First-principles data

ordered Mg$_{0.5}$Zn$_{0.5}$Te (space group No. 62), (100) surface, thickness t = 11.2 Å | N12-SX | calculated bandgap: 2.1 eV
C54 TiGe$_2$, -1% (001) biaxial strain | HSE03 | calculated bandgap: 0.0 eV [experiment: unstrained TiGe2 (Fddd): band gap 0 eV (metallic, no gap)]
ordered Cd$_{0.2}$Zn$_{0.8}$Se (space group No. 160), -2.25% (0001) biaxial strain, out-of-plane dimension fixed | r²SCAN+D3(BJ) | calculated bandgap: 1.5 eV [experiment: Cd0.2Zn0.8Se (alloy, zincblende, F-43m): band gap 2.37 eV (film, 300 K, spectroscopic ellipsometry)]
FeMoSb (space group No. 216) | r2SCAN meta-GGA | calculated bandgap: 0.0 eV
IrPaPO (space group No. 129) | HSE06 hybrid DFT | calculated bandgap: 0.0 eV
K$_2$N$_2$SO$_5$ (space group No. 62) | HSE06 hybrid DFT | calculated bandgap: 4.6 eV
CrMn$_2$Tl$_2$S$_6$ (space group No. 12) | HSE06 hybrid DFT | calculated bandgap: 0.0 eV
TlTmS$_2$O$_8$ (space group No. 12) | HSE06 hybrid DFT (remark: 4f levels left out) | calculated bandgap: 6.8 eV